r2SCAN gives Ag6BiF12 (P-1) (remark: without LO-TO splitting) a highest-frequency Γ mode without LO–TO splitting of 442 cm⁻¹.
PBEsol gives ZnLaPt2Al2 (P-3m1) (on the lattice of MgLaPt2Al2) (remark: without LO-TO splitting) a highest-frequency Γ mode without LO–TO splitting of 286 cm⁻¹.
r2SCAN gives β-B2O3 (Cmc21) (remark: without LO-TO splitting) a highest-frequency Γ mode without LO–TO splitting of 1256 cm⁻¹.
r2SCAN+U gives hexagonal TlNiF3 (P63/mmc) (remark: without LO-TO splitting) a highest-frequency Γ mode without LO–TO splitting of 508 cm⁻¹.
r2SCAN+U predicts that MgVO2 (Fd-3m) (remark: without LO-TO splitting) has a highest-frequency Γ mode without LO–TO splitting of 571 cm⁻¹.
r2SCAN gives YSF (Pnma) (remark: without LO-TO splitting) a highest-frequency Γ mode without LO–TO splitting of 466 cm⁻¹.
PET-MAD-S 1.6 (machine-learned potential) predicts that CsLiAu2F8 (Imm2) (remark: without LO-TO splitting) has a highest-frequency Γ mode without LO–TO splitting of 619 cm⁻¹.
r2SCAN predicts that Sr5O(PO4)3 (P63/m) (remark: without LO-TO splitting) has a highest-frequency Γ mode without LO–TO splitting of 1096 cm⁻¹.
PBEsol gives NbNi2Zn3 (P4/mmm) (remark: without LO-TO splitting) a highest-frequency Γ mode without LO–TO splitting of 253 cm⁻¹.
MACE-MPA-0 (machine-learned potential) gives Cd3Hg2Se2Te3 (Cm) (remark: without LO-TO splitting) a highest-frequency Γ mode without LO–TO splitting of 173 cm⁻¹.
r2SCAN+rVV10 predicts that Ba2Mg2Sb3 (C2/m) (remark: without LO-TO splitting) has a highest-frequency Γ mode without LO–TO splitting of 269 cm⁻¹.
r2SCAN gives NdVO4 (I41/amd) (remark: without LO-TO splitting) a highest-frequency Γ mode without LO–TO splitting of 898 cm⁻¹. In the lab, it shows a highest zone-centre phonon of 871.1 cm⁻¹ (Raman).